Computed values

formula; symmetry; system; theory; remark; result; expt.
InRbTe2; I4/mcm, tetragonal; -; r²SCAN+rVV10; -; bulk modulus 21 GPa; -
InMn2Ti3; P4/mmm, tetragonal; -; r2SCAN meta-GGA; -; "interband ε2 (3 eV) 22; interband ε2 (5 eV) 11"; -
Ti2Hf2Mg; Cmmm, orthorhombic; -; r2SCAN meta-GGA; -; "states at Fermi level with spin-orbit coupling 0.86 per eV per atom; cohesive energy with spin-orbit coupling 4.54 eV/atom"; -
TiCu3CsSe4; P2_1/m, monoclinic; -; r²SCAN+rVV10 shifted to the HSE06 gap; -; "refractive index at long wavelengths 2.60; electronic permittivity 6.75; refractive index at 589 nm 2.94; birefringence at long wavelengths 0.273; birefringence at 589 nm 0.444; onset of direct absorption at 1 per μm 2.51 eV"; -
HfZr2Ni2Pd2As4; Pm; -; r2SCAN meta-GGA; -; "field gradient Vzz (Hf) 12.2 ×10²¹ V/m²; field gradient's asymmetry (Hf) 0.81; quadrupole coupling size (Hf) 992 MHz; highest NQR line (Hf) 198 MHz"; -
NaIn2UI6; R3; -; r²SCAN+U shifted to the HSE06 gap; -; "onset of direct absorption at 1 per μm 2.96 eV; computed onset above band gap 0.11 eV; onset of direct absorption at 10 per μm 3.24 eV; direct absorption at 589 nm 0.00 per μm; efficiency of an ideal solar cell 0.5 μm thick by direct absorption 4.3 %"; -
SnTiCo2; P6_3/mmc, hexagonal; -; r2SCAN meta-GGA; -; "site moments (Co) 1.22 μB; site moments (Ti) -0.24 μB"; SnTiCo2 (Fm-3m): ordered moment = 1.03 μB (for Co, Moment per Co)
Ag5Mg4Y; P4/mmm, tetragonal; -; r2SCAN meta-GGA; -; "permittivity at 633 nm (ε1) -10; permittivity at 633 nm (ε2) 11"; -
Sr2AgN; Cmcm; -; r2SCAN meta-GGA; -; "field gradient Vzz (Ag) 4.80 ×10²¹ V/m²; field gradient's asymmetry (Ag) 0.98; field gradient Vzz (N) -0.80 ×10²¹ V/m²; field gradient's asymmetry (N) 0.47; quadrupole coupling size (N) 0.397 MHz; highest NQR line (N) 0.344 MHz"; -
I-42m Cu2CdGeSe4(103) on I-42d CuGaSe2(103); -; -; r²SCAN+rVV10; -; "work of separation 1.28 J/m²; shortest distance across 2.36 Å; interface dipole -0.57 eV"; -
Ag2GeTeS2; Imm2, orthorhombic; small electron polaron; r²SCAN+rVV10; no self-trapped carrier was found; trapping energy 0.00 eV; -
K2TeBr4I2; C2/m, monoclinic; -1% biaxial strain in the (010) plane; HSEsol; -; computed smallest direct gap 2.725 eV; -
Ir3MgB; R-3m, rhombohedral; -; r2SCAN meta-GGA; -; "states at the Fermi level per eV per atom of its element (Ir 5d) 0.83; states at the Fermi level per eV per atom of its element (B 2p) 0.073"; -
Bi3Sr2O6; Imm2, orthorhombic; -; HSE06 hybrid DFT; -; "computed least direct gap 1.92 eV; computed band gap with spin-orbit coupling 1.79 eV; density 7.26 g/cm³; energy above competing phases 25 meV/atom"; -
CoC4N2H4Cl2; Cmmm, orthorhombic; -; r²SCAN+rVV10; -; "electrons per atom (filled shells, H 1s) 0.6; band centre from the valence band top (filled shells, H 1s) -6.48 eV; electrons per atom (filled shells, Cl 3p) 5.6; band centre from the valence band top (filled shells, Cl 3p) -2.48 eV"; -
Mn4OF6; P4_2/nmc, tetragonal; -; HSE06 hybrid DFT; -; computed least direct gap 4.11 eV; -